Ba3InO [Pm-3m]; r2SCAN; lowest optical phonon at the zone centre (negative if imaginary): 39.83 cm⁻¹; mean linear thermal expansion coefficient at 300 K: 17.06 10⁻⁶/K; mean Grüneisen parameter at 300 K: 1.460; heat capacity at constant pressure at 300 K: 127.00 J/(mol K); entropy at 298.15 K: 249.15 J/(mol K)
Rb2Cl13 [P-1, no. 2]; r²SCAN+rVV10; energy above hull: 90 meV/atom; cohesive energy: 1.95 eV/atom; states at Fermi level: 0.07 per eV per atom; unenhanced Sommerfeld coefficient: 2.6 mJ/(mol K²); density: 2.31 g/cm³
TlMnSeF2 [P4/mmm, no. 123]; r2SCAN; energy above hull: 97 meV/atom; cohesive energy: 3.71 eV/atom; states at Fermi level: 0.22 per eV per atom; unenhanced Sommerfeld coefficient: 2.55 mJ/(mol K²); density: 6.76 g/cm³; formation energy with spin-orbit coupling: -1.770 eV/atom
NiSbSe4 [C2/m, no. 12], 1 GPa; PBEsol+DMFT; electronic heat capacity coefficient γ: 11.646 mJ/(mol K²)
Ca3Co2O6 [R-3c, no. 167]; r²SCAN, harmonic, at constant volume; harmonic heat capacity at 298 K by r2SCAN: 218 J/(mol K)
amorphous SiAlLaOx (Si:Al:La = 37:33:30); r²SCAN+rVV10 (remark: a learned potential made the glass); vibrational entropy at 300 K: 2.12 k_B per atom; zero-point energy: 84.9 meV/atom
HfO2 [Pbca, no. 61]; first-order quasi-harmonic phonons in HSE06 (with r²SCAN's k-mesh correction); mean linear thermal expansion at 300 K by HSE06: 5.4 10⁻⁶/K; mean linear thermal expansion from 300 to 1000 K by HSE06: 6.5 10⁻⁶/K; mean Grüneisen parameter at 300 K by HSE06: 1.36; thermal pressure coefficient at 300 K by HSE06: 3.66 MPa/K; Reuss bulk modulus at 300 K by HSE06: 225.1 GPa; heat capacity at constant pressure at 300 K by HSE06: 57.0 J/(mol K); vs expt.: bulk modulus = 220 GPa (at room temperature, by x-ray diffraction under pressure); HfO2 (P21/c): heat capacity = 60.3 J/(mol K) (298.15 K, evaluated compilation); HfO2 (monoclinic, baddeleyite type, P21/c): linear thermal expansion coefficient = 5.85 10⁻⁶/K
Ba5In2Ga [Pbam, no. 55]; r2SCAN; energy above hull: 69 meV/atom; cohesive energy: 2.61 eV/atom; states at Fermi level: 0.73 per eV per atom; unenhanced Sommerfeld coefficient: 13.84 mJ/(mol K²); density: 4.89 g/cm³
Ni3Te4 [C2/m, no. 12], cell parameters taken from Sn3Te4; PBEsol+DMFT; electronic heat capacity coefficient γ: 16.338 mJ/(mol K²)
amorphous Si-Zr-O-N (cation ratio Si:Zr = 75:25, N/(N+O) = 0.59); r²SCAN+rVV10 (remark: a learned potential made the glass); vibrational entropy at 300 K: 1.60 k_B per atom; zero-point energy: 99.1 meV/atom
pyrite-type PtN2; r2SCAN; vibrational entropy (50 K): 1.2 J/(mol K); vibrational entropy (100 K): 7.2 J/(mol K); vibrational entropy (200 K): 21.9 J/(mol K); vibrational entropy (298 K): 36.6 J/(mol K); vibrational entropy (600 K): 75.0 J/(mol K); vibrational entropy (1000 K): 109.5 J/(mol K)
amorphous SiN (atomic ratio Si:N = 64:36, density 2.281 g/cm³); r²SCAN+rVV10 (remark: a learned potential made the glass); vibrational entropy at 300 K: 1.73 k_B per atom; zero-point energy: 86.7 meV/atom
Mg2Pt4Pd2B, slab model of the (101) surface, thickness ≈ 9 Å, indexed as {111} in the underlying cubic cell, Ag substituted for the outermost Mg; PBEsol+DMFT; electronic heat capacity coefficient γ: 9.909 mJ/(mol K²)
KNa2OsO5 [Immm, no. 71]; r2SCAN; energy above hull: 45 meV/atom; cohesive energy: 4.34 eV/atom; states at Fermi level: 0.17 per eV per atom; unenhanced Sommerfeld coefficient: 3.69 mJ/(mol K²); density: 4.86 g/cm³; formation energy with spin-orbit coupling: -1.534 eV/atom
GaAl3N4 [Pm, no. 6]; PBEsol; lowest optical phonon at the zone centre (negative if imaginary): 171.4 cm⁻¹; mean linear thermal expansion coefficient at 300 K: 3.279 10⁻⁶/K; mean Grüneisen parameter at 300 K: 0.794; heat capacity at constant pressure at 300 K: 127.36 J/(mol K); entropy at 298.15 K: 93.28 J/(mol K)
K2MgTiSi2 [P-4m2, no. 115], temperature: 300; PET-MAD, anharmonic (SCPH), at 300 K, on a structure that the potential relaxed and DFT didn't; volume at 300 K by SCPH in a learned potential: 27.16 Å³ per atom; vibrational entropy at 300 K by SCPH in a learned potential: 184.2 J/(mol K)
double perovskite La2NiRuO6; r²SCAN+U; vibrational entropy (50 K): 16 J/(mol K); vibrational entropy (100 K): 58 J/(mol K); vibrational entropy (200 K): 149 J/(mol K); vibrational entropy (298 K): 224 J/(mol K); vibrational entropy (600 K): 381 J/(mol K); vibrational entropy (1000 K): 504 J/(mol K)
ZnTe [F-43m]; r²SCAN+rVV10; vibrational entropy (50 K): 13.2 J/(mol K); vibrational entropy (100 K): 33.2 J/(mol K); vibrational entropy (200 K): 62.4 J/(mol K); vibrational entropy (298 K): 81.2 J/(mol K); vibrational entropy (600 K): 115.4 J/(mol K); vibrational entropy (1000 K): 140.8 J/(mol K); vs expt.: standard entropy = 77.8 J/(mol K) (zincblende, 298 K)
RhTeCl [C2/m, no. 12]; r²SCAN+rVV10; isochoric heat capacity (50 K): 20.1 J/(mol K); isochoric heat capacity (100 K): 46.8 J/(mol K); isochoric heat capacity (200 K): 65.7 J/(mol K); isochoric heat capacity (298 K): 70.5 J/(mol K); isochoric heat capacity (600 K): 73.8 J/(mol K); isochoric heat capacity (1000 K): 74.4 J/(mol K)
LaZn4Ga3 [P4/mmm, no. 123]; r2SCAN; energy above hull: 14 meV/atom; cohesive energy: 2.66 eV/atom; states at Fermi level: 0.24 per eV per atom; unenhanced Sommerfeld coefficient: 4.48 mJ/(mol K²); density: 6.83 g/cm³
Ca3YAu4 [Im-3m]; r2SCAN; energy above hull: 41 meV/atom; cohesive energy: 3.85 eV/atom; states at Fermi level: 0.64 per eV per atom; unenhanced Sommerfeld coefficient: 12.08 mJ/(mol K²); density: 8.93 g/cm³; formation energy with spin-orbit coupling: -0.851 eV/atom
Al3TiN4 [Pm-3m, no. 221]; r2SCAN; energy above hull: 293 meV/atom; cohesive energy: 5.74 eV/atom; states at Fermi level: 0.17 per eV per atom; unenhanced Sommerfeld coefficient: 3.12 mJ/(mol K²); density: 4.42 g/cm³
NbV4In [F-43m]; r2SCAN; energy above hull: 126 meV/atom; cohesive energy: 4.56 eV/atom; states at Fermi level: 1.15 per eV per atom; unenhanced Sommerfeld coefficient: 16.26 mJ/(mol K²); density: 7.41 g/cm³
NiPd [Pmma], at 9 GPa; PBEsol+DMFT; electronic heat capacity coefficient γ: 37.02 mJ/(mol K²)